Rh2PdZn3 (No. 123); optB86b-vdW; volume per atom 14 A^3/atom
YScAu2Cd2 (No. 99), periodic 2/2 multilayer; GGA-PBEsol; volume per atom 20 A^3/atom
Hf2Ta6SiGe3 (No. 5); SevenNet-0 (machine-learned potential); volume per atom 17 A^3/atom
MgGa2Te2Se2 (No. 5); r2SCAN+rVV10; volume per atom 29 A^3/atom
Ba2CoIr (No. 160); r2SCAN+rVV10; volume per atom 33 A^3/atom
HgCd3GeTe6 (No. 9); HSE; volume per atom 34 A^3/atom
Th(AsO4)Cl (No. 12); r²SCAN; volume per atom 17 A^3/atom
Cs2CaCd2S4 (C2/m); GGA-PBEsol; volume per atom 28 A^3/atom
Hf2Co (No. 227); r²SCAN; volume per atom 18 A^3/atom
Sc4CoGa (C2/c); r²SCAN; volume per atom 21 A^3/atom
C10H6Br2N4 (No. 2); r2SCAN+D3(BJ); volume per atom 12 A^3/atom
NpH2F4 (No. 10); r2SCAN+rVV10; volume per atom 15 A^3/atom
VFe2Ni (No. 123); r²SCAN; volume per atom 12 A^3/atom
Ba2CuO3 (No. 71); optB88-vdW; volume per atom 17 A^3/atom
Mg2Cu3Zn3 (No. 38); r²SCAN; volume per atom 14 A^3/atom
La3RhPd2In2Sn (No. 38); r²SCAN; volume per atom 24 A^3/atom
YbP (Fm-3m); HSE06+D3; volume per atom 21 A^3/atom [measured: volume 21.39 Å³/atom (diffraction)]
MoZnAl2 (No. 119); mBEEF; volume per atom 14 A^3/atom
Rb2SCl4IBr (No. 107); PBEsol+D3; volume per atom 28 A^3/atom
MnAgZnIn (No. 99); PET-OMat-S (machine-learned potential) (remark: doubtful: it relaxed to a cell whose proportions differ from the given one's by over 8%); volume per atom 17 A^3/atom
La2Mn3ZnSi4 (No. 115), FM spin arrangement; GGA-PBEsol; volume per atom 17 A^3/atom
ZnPdO3 (No. 148); r²SCAN; volume per atom 11 A^3/atom
CdSnTeO6 (P312); r2SCAN+rVV10; volume per atom 13 A^3/atom
Hf3MnAl3Ge2 (No. 189); r²SCAN; volume per atom 17 A^3/atom